r2SCAN run on monoclinic manganese niobate in C2/m (remark: doubtful; without LO-TO splitting) finished: highest zone-center phonon = 840 cm-1
r2SCAN+rVV10 run on monoclinic NpPaCs₂S₄ in P2/m finished: states at the Fermi level = 0.37 per eV per atom
r2SCAN+rVV10 with HSE06 band edges run on orthorhombic PbZrO₃(001)/cubic AlP(100) heterojunction finished: valence offset (film less substrate) = -1.83 eV, conduction offset (film less substrate) = -0.56 eV
HSE06 run on cubic TaAg₃S₄ in P4̄3m, phosphorus at the sulfur position (PS) (remark: further charges may be stable) finished: transition level above valence band (0/-1) = 1.00 eV, transition level below conduction band (0/-1) = 1.78 eV
r2SCAN run on cubic SnPtZr₆ in Pm3̄ finished: calculated band gap with spin-orbit coupling = 0.00 eV
r2SCAN shifted to the HSE06 gap run on Cu(BF4)F in C2/c finished: refractive index at long wavelengths = 1.39, electronic permittivity = 1.92, refractive index at 589 nm = 1.39, birefringence at long wavelengths = 0.083, birefringence at 589 nm = 0.091, Abbe number = 79
HSE06 run on Ti2O3F in Pnnm finished: calculated band gap = 1.10 eV
HSE06+D3(BJ) run on monoclinic Pt₂SnSTe₄Se in Cm, applied [001]–[010] shear of +3% finished: density of states within about 0.2 eV of the Fermi level = 0.099 states/eV per atom
DD-RSH-CAM run on BiGaTe in Cm, Br on Te's site, site 2a at 0.25 0 0.68 (remark: further charges may be stable) finished: transition level above valence band (+1/-1) = 1.47 eV, transition level below conduction band (+1/-1) = 0.13 eV
GW (G0W0 from r2SCAN) run on 2H-tin(IV) sulfide finished: calculated least direct gap = 2.99 eV, quasiparticle weight at valence top = 0.75, quasiparticle weight at conduction bottom = 0.79, calculated band gap with spin-orbit coupling = 2.59 eV, calculated least direct gap with spin-orbit coupling = 2.99 eV [expt.: smallest direct gap 2.88 eV (optical measurement), band gap 2.21 eV (CdI2 type, indirect, optical absorption)]
r2SCAN+SOC run on Y8Si5C in I-4, +2.4% biaxial strain in the (001) plane finished: volume = 24.2 Å³/atom
PBEsol run on tetragonal GaInCu₂S₄ in I4̄, +0.75% axial strain in the [110] direction finished: volume = 19.5 Å³/atom
HSE06 run on monoclinic CoBi₄S₇ in C2/m finished: calculated least direct gap = 1.80 eV
r2SCAN run on monoclinic Pt₈Ni₂Mn in C2/m finished: nearest neighbours (Ni–Pt) = 2.64 Å, nearest neighbours (Mn–Pt) = 2.70 Å
r2SCAN run on rhombohedral VAlMg₂O₆ in R3 (remark: signs depend on the cell's orientation) finished: electrons' part of the Pockels coefficient (r33) = -3.01 pm/V, electrons' part of the Pockels coefficient (r13) = 0.91 pm/V, electrons' part of the Pockels coefficient (r51) = 0.91 pm/V, electrons' part of the Pockels coefficient (r22) = 0.99 pm/V, electrons' part of the Pockels coefficient (r11) = 0.23 pm/V, electrons' part of the Pockels coefficient (r41) = 0.00 pm/V
r2SCAN run on tetragonal InRh₂NiC in P4/mmm finished: elastic constant (C11) = 362 GPa, elastic constant (C12) = 171 GPa, elastic constant (C13) = 160 GPa, elastic constant (C33) = 310 GPa, elastic constant (C44) = 39.8 GPa, elastic constant (C66) = 81.3 GPa